First-principles data

## Mn2FePt9 [P-3m1]
DFT-r2SCAN results
volume: 14.9 Å³ per atom

## TiAg2Al [P4/mmm]
HSE12 results
volume: 16.8 Å³ per atom

## VTaC2 [P4mm]
DFT-PBEsol results
volume: 10.0 Å³ per atom

## VCuAl [P4/nmm]
r²SCAN+SOC results
volume: 13.2 Å³ per atom

## VMo3 [Fm-3m], at a pressure of 5 GPa
DFT-HSE06 results
volume: 14.5 Å³ per atom

## MgHgS2 [R-3m]
SCAN+rVV10 results
volume: 23.6 Å³ per atom

## Sc2Zr3WN6 [C2/m]
DFT-r2SCAN results
volume: 11.4 Å³ per atom

## Mg2Si [P4/nmm]
LAK results
volume: 19.6 Å³ per atom
observed: Mg2Si (Fm-3m): volume = 21.22 Å³/atom (diffraction)

## TaTiW8 [P-1]
HSE12s+SOC results
volume: 15.9 Å³ per atom

## IrCoSi [P4/nmm]
PET-OMat-S (machine-learned potential) results
volume: 12.6 Å³ per atom

## C4H8CdO6 [P2_1/c]
r²SCAN+rVV10 results
volume: 9.5 Å³ per atom
observed: volume = 9.97 Å³/atom (293 K, diffraction)

## HgTiO3 [R-3c]
DFT-r2SCAN results
volume: 11.4 Å³ per atom

## In5GaAs2Sb4 [Pm], +0.5% uniaxial strain along [010]
DFT-r2SCAN results
volume: 25.8 Å³ per atom

## Sr4Sn3Si [Pmm2], +1.5% uniaxial strain along [001]
DFT (LDA) results
volume: 31.2 Å³ per atom

## Cd2TeSO8 [P-4m2], at 1 GPa
DFT-PBEsol results
remark: doubtful: the cell may not be fully relaxed
volume: 26.7 Å³ per atom

## Bi3GaSe6 [P2_1/m]
DFT-r2SCAN results
volume: 29.7 Å³ per atom